Simulation summary

Q: What does r2SCAN give for Mo2PdPt3 [Pmm2]?
A: The colour CIELAB (L*) is 83, the colour CIELAB (a*) is 0.00, the colour CIELAB (b*) is -3 and the colour CIELAB (C*) is 3.

Q: What does r²SCAN with HSE06 band edges give for a Mg_Cu center in CuZn2InSe4 [I-42m] (growth conditions most conducive to defect formation)?
A: The formation energy with Fermi level in mid gap is 0.10 eV.

Task: estimate the r²SCAN+U result for TlPuO3 [Fd-3m].
Answer: formation energy -2.3 eV per atom

Q: What does r2SCAN give for BaLaF5 [P4/mmm]?
A: The energy above hull is 29 meV/atom, the cohesive energy is 5.83 eV/atom and the density is 5.66 g/cm³.

Q: What does r²SCAN+U+rVV10 give for Cr3SBr7 [P3m1]?
A: The volume is 25 Å³ per atom.

Q: What does r2SCAN give for amorphous Si95B5 oxynitride with 95% N (remark: a learned potential made the glass)?
A: The static dielectric constant is 8.23.

Task: estimate the HSE06 result for Sn3Si2 [Imm2] (+0.5% uniaxial strain along [010]).
Answer: volume 29 Å³ per atom

Task: estimate the r2SCAN result for Fe2Pd3Ag [P4/mmm].
Answer: states at the Fermi level per eV per atom of its element (Fe 3d) 1.13, states at the Fermi level per eV per atom of its element (Pd 4d) 0.30 and states at the Fermi level per eV per atom of its element (Ag 4d) 0.078

Q: What does r²SCAN+U give for GaCrF6 [R-3]?
A: The mean on site force constant (Ga) is 356 N/m, the mean on site force constant (Cr) is 446 N/m and the mean on site force constant (F) is 157 N/m.

Q: What does HSE06+SOC give for Cd2ZnSe3 [Imm2]?
A: The undoped conductivity over relaxation time (a, 900 K) is 0.00022 ×10¹⁸ per Ω m s, the undoped conductivity over relaxation time (b, 900 K) is 0.00021 ×10¹⁸ per Ω m s and the undoped conductivity over relaxation time (c, 900 K) is 0.00021 ×10¹⁸ per Ω m s.

Task: estimate the r²SCAN+rVV10 result for GeAsP [C2].
Answer: isochoric specific heat at 298 K 0.377 J/(g K)

Task: estimate the r²SCAN+rVV10 result for rhombohedral Ti2O3 (11-20) on a rock-salt MgO (100) substrate.
Answer: shortest distance across 1.99 Å and interface dipole 1.81 eV

Q: What does r2SCAN give for YIrAl [P-62m]?
A: The lowest optical phonon at the zone centre (negative if imaginary) is 79.25 cm⁻¹.

Task: estimate the HSE06 result for Ag2FeTeO6 [P21/c].
Answer: calculated band gap 0.0 eV

Task: estimate the r²SCAN+rVV10 with HSE06 band edges result for F-43m GaSb(100) on I-42m Cu2HgSiTe4(001).
Answer: valence offset (film less substrate) 1.00 eV and conduction offset (film less substrate) 0.92 eV

Task: estimate the r2SCAN result for Mg4PdPt2 [R-3m].
Answer: volume 17 Å³ per atom

Task: estimate the PBE0 result for In3GaAlSb5 [Cm].
Answer: calculated smallest direct gap 1.242 eV

Task: estimate the r2SCAN result for Y2Pd4ZnGa3 [P-4m2].
Answer: reflectance (450 nm) 39 %, reflectance (550 nm) 61 %, reflectance (633 nm) 69 % and reflectance (650 nm) 70 %

Q: What does r2SCAN give for Ca5VN5 [Pbcm]?
A: The electron Frohlich coupling is 1.58, the electron polaron binding is 93 meV, the electron polaron mass is 0.91 m_e, the hole Frohlich coupling is 2.91, the hole polaron binding is 175 meV and the hole polaron mass is 4.4 m_e.

Q: What does r2SCAN give for hexagonal tungsten mononitride [P-6m2]?
A: The bulk modulus is 402 GPa.
Experimentally, it has a bulk modulus of 342 GPa (powder, hydrostatic volume compression).

Q: What does HSE06+SOC give for holes in Y2SiO4Se [Pbcm]?
A: The Seebeck coefficient at 900 K (doping 1e+18 per cm³) is 742 μV/K, the Seebeck coefficient at 900 K (doping 1e+19 per cm³) is 543 μV/K, the Seebeck coefficient at 900 K (doping 1e+20 per cm³) is 344 μV/K and the Seebeck coefficient at 900 K (doping 1e+21 per cm³) is 139 μV/K.

Task: estimate the r2SCAN result for BaGe2P2 [P42mc].
Answer: density 4.57 g/cm³, energy above competing phases -21 meV/atom and cohesive energy 3.94 eV/atom
In experiments on it, the density is 4.6 g/cm³ (single crystal, measured density).

Task: estimate the LDA result for the (11-20) facet of ordered In0.5Al0.5Te [R3m] (10.1 Å thick film).
Answer: surface ionization energy 4.9 eV

Q: What does r²SCAN+rVV10 give for Im-3m Li(100) on Cmcm Al2TiO5(011)?
A: The shortest distance across is 1.87 Å and the interface dipole is -0.368 eV.

Task: estimate the r²SCAN and r²SCAN+rVV10 result for CaHPO4·2H2O [Cc] (remark: signs depend on the cell's orientation).
Answer: Pockels coefficient (r33) -1.50 pm/V, Pockels coefficient (r51) 0.55 pm/V, Pockels coefficient (r42) -0.54 pm/V, Pockels coefficient (r31) 0.52 pm/V, Pockels coefficient (r13) 0.48 pm/V and Pockels coefficient (r11) 0.32 pm/V

Task: estimate the r²SCAN+U+rVV10 result for RbNiAsCl6 [P312].
Answer: electron density of states mass 15 m_e, effective density of conduction states at 300 K 1.4e+21 per cm³, distance to the next conduction band of its spin 0.02 eV, distance to the conduction bottom of the other spin 0.84 eV, hole mass 13 m_e and hole density of states mass 11 m_e

Task: estimate the r²SCAN+SOC result for holes in NaClO4·2H2O [P-1] (remark: The holes are so heavy that they may hop rather than move in bands, which the calculation assumes).
Answer: Seebeck coefficient at 600 K (doping 1e+18 per cm³) 854 μV/K, Seebeck coefficient at 600 K (doping 1e+19 per cm³) 656 μV/K, Seebeck coefficient at 600 K (doping 1e+20 per cm³) 458 μV/K and Seebeck coefficient at 600 K (doping 1e+21 per cm³) 260 μV/K

Task: estimate the PBEsol result for Pd4AuZn5 [P4/mmm].
Answer: formation energy -0.5 eV per atom

Task: estimate the SG4 result for potassium germyl [P21/m].
Answer: volume 16 Å³ per atom

Q: What does HSE06 give for AgZnAuSiTe4 [I-4]?
A: The calculated band gap is 1.1 eV.

Q: What does r2SCAN give for Hf2RhGe2 [P4/mbm]?
A: The field gradient Vzz (Ge) is 7.13 ×10²¹ V/m², the field gradient's asymmetry (Ge) is 0.40, the quadrupole coupling size (Ge) is 33.8 MHz and the highest NQR line (Ge) is 5.56 MHz.

Q: What does r²SCAN+rVV10 give for the (100) facet of Mg4Sn11Te16 [P4/mmm]?
A: The surface energy is 0.4 J/m².